Computed values

| Formula | Space group | System | Theory | Remark | Result | experiment |
|---|---|---|---|---|---|---|
| Rh2In3 | P-3m1, trigonal | - | PBEsol+DMFT | - | electronic specific heat coefficient 8.295 mJ/(mol K²) | - |
| LaPdGa3 | I4mm, tetragonal | - | DFT-r2SCAN | - | hull distance 19 meV per atom; cohesive energy E_c 4.11 eV/atom; total DOS at the Fermi energy 0.41 per eV per atom; unenhanced Sommerfeld coefficient γ 4.90 mJ/(mol K²); theoretical density 7.54 g/cm^3 | - |
| Ta2WSe6 | C2/m, monoclinic | - | r²SCAN+rVV10 | - | hull distance 61 meV per atom; cohesive energy E_c 5.36 eV/atom; total DOS at the Fermi energy 0.28 per eV per atom; unenhanced Sommerfeld coefficient γ 5.94 mJ/(mol K²); theoretical density 8.55 g/cm^3; energy of formation including the spin-orbit interaction -0.763 eV/atom | - |
| rock-salt yttrium antimonide (YSb) | - | - | DFT (LDA) | - | mean linear expansion coefficient α at room temperature 10.30 10⁻⁶/K; Grüneisen coefficient at a temperature of 300 K 1.492; isobaric heat capacity at room temperature 49.06 J/(mol K); absolute entropy at 298.15 K 76.46 J/(mol K) | - |
| sodium iron trifluoride (NaFeF3) | Cmcm, orthorhombic | - | r²SCAN+U | - | constant-volume heat capacity (Cv, 50 K) 19.5 J/(mol K); constant-volume heat capacity (Cv, 100 K) 57.0 J/(mol K); constant-volume heat capacity (Cv, 200 K) 96.5 J/(mol K); constant-volume heat capacity (Cv, 298 K) 110.0 J/(mol K); constant-volume heat capacity (Cv, 600 K) 121.0 J/(mol K); constant-volume heat capacity (Cv, 1000 K) 123.5 J/(mol K) | - |
| Fe3GaAl | R-3m, rhombohedral | - | DFT-r2SCAN | - | hull distance 110 meV per atom; cohesive energy E_c 4.16 eV/atom; total DOS at the Fermi energy 0.47 per eV per atom; unenhanced Sommerfeld coefficient γ 5.60 mJ/(mol K²); theoretical density 6.43 g/cm^3 | - |
| Au5NiBi | P4/mmm, tetragonal | - | PBEsol+DMFT | doubtful: differences from other cells or methods may come from unequal k-meshes, smearings or other settings | electronic specific heat coefficient 13.713 mJ/(mol K²) | - |
| kotulskite (PdTe) | P63/mmc | - | DFT-r2SCAN | - | superconducting energy gap 0.63 meV; relative spread of SC gap values 37 %; London penetration depth λ_L 46 nm; ξ 110 nm; renormalized Sommerfeld coefficient γ_0(1 + λ_ep) 6.2 mJ/(K² mol of formula units); Fermi-level density of states g(E_F) summed over spin 0.73 per eV per atom | Sommerfeld coefficient 6.3 mJ/(mol K²) (below 10 K, from the heat capacity, on a polycrystal) |
| CuInS2 | Pna21 | - | DFT-r2SCAN | - | 50 K vibrational entropy 18.4 J/(mol K); 100 K vibrational entropy 48.0 J/(mol K); 200 K vibrational entropy 97.6 J/(mol K); 298 K vibrational entropy 132.4 J/(mol K); 600 K vibrational entropy 199.2 J/(mol K); 1000 K vibrational entropy 249.2 J/(mol K) | - |
| Co3NiO8 | R-3m, rhombohedral | sheet, 2L | PBEsol+DMFT | - | electronic specific heat coefficient 56.69 mJ/(mol K²) | - |
| CaIn2P2 | P6_3/mmc, hexagonal | - | DFT-r2SCAN | - | 50 K vibrational entropy 18.5 J/(mol K); 100 K vibrational entropy 56.0 J/(mol K); 200 K vibrational entropy 119.5 J/(mol K); 298 K vibrational entropy 164.0 J/(mol K); 600 K vibrational entropy 248.0 J/(mol K); 1000 K vibrational entropy 311.0 J/(mol K) | - |
| Mo2GaC | R3m, rhombohedral | - | PBEsol+DMFT | - | electronic specific heat coefficient 4.820 mJ/(mol K²) | - |